DFT results

Task: estimate the r2SCAN result for ScZrBi (space group I4/mmm).
Answer: lowest optical phonon at the zone centre (negative if imaginary) 64.75 cm⁻¹

Q: What does r2SCAN+U give for trigonal MnAlIrO6 (space group P-31c, No. 163)?
A: The mean Bader basin volume (Mn) is 7.2 Å³, the mean Bader basin volume (Al) is 3.1 Å³, the mean Bader basin volume (Ir) is 10.8 Å³ and the mean Bader basin volume (O) is 10.8 Å³.

Task: estimate the r2SCAN result for SrIrZnGa (space group R3m).
Answer: resistivity times mean free path along worst axis 41.7 ×10⁻¹⁶ Ω m²

Q: What does r2SCAN give for tetragonal Mn6RuPt (space group P4/mmm, No. 123)?
A: The elastic constant (C11) is 188 GPa, the elastic constant (C12) is 102 GPa, the elastic constant (C13) is 95.3 GPa, the elastic constant (C33) is 184 GPa, the elastic constant (C44) is 117 GPa and the elastic constant (C66) is 115 GPa.

Task: estimate the PET-OMat-S (machine-learned potential) result for tetragonal ScTiCo2 (space group P4/mmm, No. 123).
Answer: bulk modulus 130 GPa

Q: What does r2SCAN+rVV10 shifted to the HSE06 gap give for trigonal Bi2Sn2Te5 (space group P-3m1, No. 164)?
A: The computed onset above band gap is 0.09 eV, the onset of direct absorption at 10 per μm is 1.14 eV, the direct absorption at 589 nm is 110 per μm and the efficiency of an ideal solar cell 0.5 μm thick by direct absorption is 21.6 %.

Q: What does PBEsol give for 2H-ScCuO2 (space group P6_3/mmc, No. 194) (uniaxial strain ε = -0.75% along [0001])?
A: The computed smallest direct gap is 2.364 eV.
As measured, unstrained ScCuO2 (3-layer polytype, R-3m) has an optical gap of 3.88 eV (powder, UV-vis absorption spectra).

Task: estimate the r2SCAN+rVV10 result for tetragonal MgTaCo2 (space group P4/mmm, No. 123).
Answer: density of states within about 0.2 eV of the Fermi level 0.460 states/eV per atom, mean Fermi velocity 3.967 10⁵ m/s, spin polarisation near the Fermi level 44.86 % and largest spin moment on one atom 0.986 μB

Q: What does r2SCAN shifted to the HSE06 gap give for monoclinic SrMgP2O7 (space group P2_1/c, No. 14)?
A: The refractive index at 589 nm (nearly perpendicular to the ab plane) is 1.60, the refractive index at 589 nm (along b) is 1.60 and the refractive index at 589 nm (at 7° from a) is 1.62.

Task: estimate the r2SCAN result for triclinic BaAgHgF6 (space group P1, No. 1).
Answer: electron mass (at 5° from [111]) 14 m_e and electron mass (at 14° from [10−1]) 36 m_e

Task: estimate the r2SCAN result for ZnPt2O6 (space group P-31m).
Answer: net magnetic moment 0.2 μB/atom

Q: What does r2SCAN give for apatite-type Sr5(PO4)3Cl?
A: The formation energy is -3.2 eV/atom.

Q: What does r2SCAN give for orthorhombic Li2GeO3 (space group Cmc2_1, No. 36)?
A: The elastic constant (C11) is 135 GPa, the elastic constant (C12) is 47.0 GPa, the elastic constant (C13) is 49.1 GPa, the elastic constant (C22) is 124 GPa, the elastic constant (C23) is 46.1 GPa and the elastic constant (C33) is 140 GPa.

Task: estimate the r2SCAN result for orthorhombic W3Pt11 (space group Amm2, No. 38).
Answer: states at the Fermi level per eV per atom of its element (W 5d) 0.83 and states at the Fermi level per eV per atom of its element (Pt 5d) 0.50

Task: estimate the r2SCAN+rVV10 result for cubic boron nitride (100) covered by rhombohedral NaHoS2(10-14).
Answer: work of separation 0.99 J/m², shortest distance across 1.90 Å and interface dipole -0.87 eV

Q: What does MACE-MPA-0 (machine-learned potential) give for trigonal CuAsS (space group P-3m1, No. 164)?
A: The lowest optical phonon at the zone centre (negative if imaginary) is 48.94 cm⁻¹.

Task: estimate the r2SCAN+U result for monoclinic NiMo2O6 (space group C2/m, No. 12).
Answer: net magnetic moment 0.0 μB/atom

Q: What does PBEsol+DMFT give for CdI2-type NiO2?
A: The largest lasting moment of a d shell in the paramagnet is 0.043 μB and the largest instantaneous moment of a d shell is 1.192 μB.

Q: What does r2SCAN+SOC give for HgCdTe2 (space group P3m1) (remark: The undoped crystal's own electrons and holes change the coefficient by 10 μV/K or more up to 10¹⁹ per cm³ at 300 K, up to 10¹⁹ at 600 K and up to 10²⁰ at 900 K, and the second set's often at heavier doping and lower temperature too. Those values, of which some even have their sign reversed, hang on the gap, and on giving electrons and holes the same relaxation time. r2SCAN usually makes a gap too narrow. HSE06 gives these bands a gap of 0.34 eV)?
A: The undoped Seebeck coefficient with scattering by density of states (300 K) is -71 μV/K, the undoped Seebeck coefficient with scattering by density of states (600 K) is -45 μV/K and the undoped Seebeck coefficient with scattering by density of states (900 K) is -39 μV/K.

Task: estimate the HSE06 result for trigonal Sr3Ti2RuO9 (space group P-3m1, No. 164).
Answer: computed least direct gap 1.50 eV

Task: estimate the HSE06 result for TiPt2CoGe2 (space group P-6m2) (at 9 GPa).
Answer: density of states within about 0.2 eV of the Fermi level 0.347 states/eV per atom, spin polarisation near the Fermi level 7.30 % and largest spin moment on one atom 1.884 μB

Q: What does r2SCAN+rVV10 shifted to the HSE06 gap give for monoclinic P2O3 (space group P2_1/c, No. 14)?
A: The onset of direct absorption at 1 per μm is 4.91 eV, the computed onset above band gap is 0.15 eV, the onset of direct absorption at 10 per μm is 5.14 eV, the direct absorption at 589 nm is 0.00 per μm and the efficiency of an ideal solar cell 0.5 μm thick by direct absorption is 0.0 %.

Q: What does r2SCAN give for tetragonal Nb6PdPt (space group I4/mmm, No. 139)?
A: The nearest neighbours (Nb–Nb) is 2.81 Å, the nearest neighbours (Nb–Pd) is 2.84 Å and the nearest neighbours (Nb–Pt) is 2.84 Å.

Q: What does PBEsol give for Co3Rh (space group Pm-3m)?
A: The elastic constant C12 is 184.2 GPa, the elastic constant C44 is 163.4 GPa, the largest spin moment on one atom is 1.678 μB, the Poisson's ratio (Hill average) is 0.288, the longitudinal speed of sound in a polycrystal is 6.055 km/s and the transverse speed of sound in a polycrystal is 3.303 km/s.

Q: What does evGW0@r2SCAN give for cubic BeCuP (space group F-43m, No. 216)?
A: The computed band gap is 1.1 eV.

Task: estimate the r2SCAN result for tetragonal CrMnPd6 (space group P4/mmm, No. 123).
Answer: mean Bader charge (Cr) 1.03 e, mean Bader charge (Mn) 0.97 e and mean Bader charge (Pd) -0.33 e

Task: estimate the r2SCAN result for rhombohedral NiAlAsSe (space group R3m, No. 160) (remark: without LO-TO splitting).
Answer: highest zone-center phonon frequency 365 cm-1

Task: estimate the r2SCAN result for rhombohedral Ga5Al2P3Sb4 (space group R3m, No. 160).
Answer: lattice constant a 4.142 Å, lattice constant c 71.06 Å, density 4.636 g/cm³, mean distance to the nearest neighbour 2.479 Å, shortest distance from Sb to its first shell of neighbours 2.583 Å and longest distance from Sb to its first shell of neighbours 2.656 Å

Task: estimate the r2SCAN+SOC result for conduction-band electrons in NaCl-type PrBi (remark: The undoped crystal's own electrons and holes change the coefficient by 10 μV/K or more up to 10²¹ per cm³ at 300 K, up to 10²¹ at 600 K and up to 10²¹ at 900 K, and the second set's often at heavier doping and lower temperature too. Those values hang on the overlap, and on giving electrons and holes the same relaxation time. r2SCAN can close a real gap. In the DFT code and without spin-orbit coupling, HSE06 gives these bands no gap).
Answer: Seebeck coefficient at 300 K (doping 1e+18 per cm³) -13 μV/K, Seebeck coefficient at 300 K (doping 1e+19 per cm³) -13 μV/K, Seebeck coefficient at 300 K (doping 1e+20 per cm³) -13 μV/K and Seebeck coefficient at 300 K (doping 1e+21 per cm³) -13 μV/K

Task: estimate the PBEsol+SOC result for CaIr2Ge2 (space group I4/mmm).
Answer: plasma energy (a) 3.7 eV and plasma energy (c) 4.8 eV

Q: What does r2SCAN+rVV10 give for rhombohedral KHoS2(0001) covered by rhombohedral alumina(0001)?
A: The work of separation is 0.834 J/m², the shortest distance across is 2.39 Å and the interface dipole is 3.29 eV.

Q: What does HSE06 give for Ba7SrBi16O48 (space group P-31m)?
A: The computed band gap is 2.8 eV.